CaTl2Se2O8 (R-3m), lattice fixed to that of SrTl2Se2O8
functional: vdW-DF-cx
mean electron mass: 0.93 electron masses

LaPt2Si2 (I4/mmm)
functional: WC
density of states within about 0.2 eV of the Fermi level: 0.603 states/eV per atom

Y8NiAl3 (P63mc)
functional: r²SCAN
mean Bader basin volume (Y): 19.8 Å³
mean Bader basin volume (Ni): 34.6 Å³
mean Bader basin volume (Al): 40.2 Å³

Ti2VPt (P42/mmc)
functional: r²SCAN
computed band gap with spin-orbit coupling: 0.00 eV

AgNiO2 (C2/m), (100) surface, 5.2 Å film
functional: HSE
computed band gap: 1.41 eV

CdPtGeO5 (C2/c), interstitial H
functional: r²SCAN with HSE06 band edges
zero phonon line (hole capture at charge 0): 1.68 eV
relaxation energy (hole capture at charge 0): 0.75 eV
mean phonon energy (hole capture at charge 0): 60 meV
classical barrier to nonradiative capture (hole capture at charge 0): 0.29 eV
emission peak if radiative (hole capture at charge 0): 0.93 eV
emission width at 300 K (hole capture at charge 0): 0.55 eV

RbInS2 (C2/c)
functional: vdW-DF3-opt2
computed band gap: 2.06 eV

1:2 ordered perovskite Ba3MgNb2O9
functional: HSE06+D3
volume: 13.2 Å³ per atom
experiment: volume 13.65 Å³/atom (diffraction)

Ti4InCN2 (P-6m2)
functional: MACE-MPA-0 (machine-learned potential)
volume: 12.3 Å³ per atom

NbPdSi (Pnma), +2% uniaxial strain along [100]
functional: HSE
density of states within about 0.4 eV of the Fermi level: 0.415 states/eV per atom
energy relative to the unstrained cell: 3.412 meV/atom
uniaxial stress, positive in tension: 3.695 GPa

Ca2PN3 (Cmce)
functional: r²SCAN
electronic permittivity: 4.77
ionic permittivity: 10.6
refractive index: 2.18
birefringence: 0.058
reflectance below the gap: 0.138
electronic polarisability: 10.0 Å³ per formula unit

Sc3TaN4 (Cmmm), temperature: 1600
functional: PET-MAD
difference between the largest and the smallest expansion along the cell's axes, from 300 K to 1600 K, in dynamics under a universal potential: 0.5 10⁻⁶/K

W2TeSe3 (Pm)
functional: r²SCAN+rVV10
interband ε2 (3 eV): 9.4
interband ε2 (5 eV): 11

AgAuF3 (Pmmn)
functional: r²SCAN
mean electron mass: 0.54 electron masses

LiBe4P3 (R-3m)
functional: r²SCAN
field gradient Vzz (Li): -0.011 ×10²¹ V/m²
field gradient's asymmetry (Li): 0.00
quadrupole coupling size (Li): 0.010 MHz
highest NQR line (Li): 0.005 MHz

Rb2SrSe2O8 (R-3m)
functional: mBEEF
mean electron mass: 0.57 electron masses

CoAsO4 (I41md)
functional: r²SCAN+U
largest longitudinal e: 0.29 C/m²
largest longitudinal d: 0.8 pC/N
largest shear d: 2.2 pC/N
size of hydrostatic d: 0.1 pC/N
largest longitudinal g: 7.1 mV m/N
largest thickness coupling k2: 0.2 %

Sn7Ge7Si2 (P3m1), -2% (10-10) biaxial strain
functional: r²SCAN
volume: 26.8 Å³ per atom

UAs2 (P4/nmm), (101) surface, ending in As over As and U
functional: r²SCAN
tensile surface stress averaged over directions: 0.8 N/m

ferrotapiolite (FeTa2O6), temp. 600 K
functional: r²SCAN+U
lattice thermal conductivity (a): 3.6 W/(m K)
lattice thermal conductivity (b): 3.6 W/(m K)
lattice thermal conductivity (c): 3.2 W/(m K)

TmTc2 (P63/mmc)
functional: r²SCAN
resistivity times mean free path along worst axis: 12.2 ×10⁻¹⁶ Ω m²

BaPt3GaSi (Cmcm)
functional: r²SCAN
states at the Fermi level per eV per atom of its element (Ba 5d): 0.26
states at the Fermi level per eV per atom of its element (Pt 5d): 0.15
states at the Fermi level per eV per atom of its element (Ga 4s): 0.048
states at the Fermi level per eV per atom of its element (Ga 4p): 0.33
states at the Fermi level per eV per atom of its element (Si 3p): 0.31

Bi2S3 (P21/c)
functional: r²SCAN+D3(BJ)
mean electron mass: 0.21 electron masses
experiment: Bi2S3 (Pnma): electron mass 0.76 m_e (polycrystal, 3.4e+19 carriers per cm³, 295 K)

LiCd4Ge5O14(OH) (P-1)
functional: r²SCAN
shear modulus: 35.8 GPa
Young's modulus: 94.7 GPa
Poisson ratio: 0.32
density: 5.32 g/cm³
hydrostatic bulk modulus: 86.6 GPa
universal anisotropy index: 0.61

LaTaON2 (Fmmm), electron carriers
functional: HSE06 + spin-orbit coupling
Seebeck coefficient at 900 K (doping 1e+18 per cm³): -662 μV/K
Seebeck coefficient at 900 K (doping 1e+19 per cm³): -464 μV/K
Seebeck coefficient at 900 K (doping 1e+20 per cm³): -270 μV/K
Seebeck coefficient at 900 K (doping 1e+21 per cm³): -105 μV/K

La2Si2O7(011)/MgS(100) interface
functional: r²SCAN+rVV10
work of separation: 0.61 J/m²
shortest distance across: 2.01 Å
interface dipole: -2.18 eV

La2NiSnO6 (P21/c), 119Sn Mössbauer spectrum
functional: r²SCAN
isomer shift against CaSnO3 or SnO2 (Sn): 0.19 mm/s
quadrupole splitting (Sn): 0.12 mm/s

KCoFe2Cl8 (P1)
functional: r²SCAN+U+rVV10
energy above hull: 75 meV/atom
density: 2.68 g/cm³

Nb2CoGa3 (P63/mmc)
functional: r²SCAN
plasma frequency: 2.06 eV
rms Fermi velocity: 2.29 ×10⁵ m/s
resistivity times mean free path: 28.4 ×10⁻¹⁶ Ω m²
lowest plasma frequency: 1.45 eV
highest plasma frequency: 2.31 eV
resistivity times mean free path along best axis: 22.7 ×10⁻¹⁶ Ω m²

BaCd2P2 (P-3m1)
functional: r²SCAN+rVV10
volume: 25.3 Å³ per atom

AlNOF4 (Pbcm)
functional: r²SCAN+rVV10
net moment: 0.00 μB per atom

CrCo(001) slab (Pmma), thickness t = 17.2 Å
functional: LDA
density of states within about 0.2 eV of the Fermi level: 1.111 states/eV per atom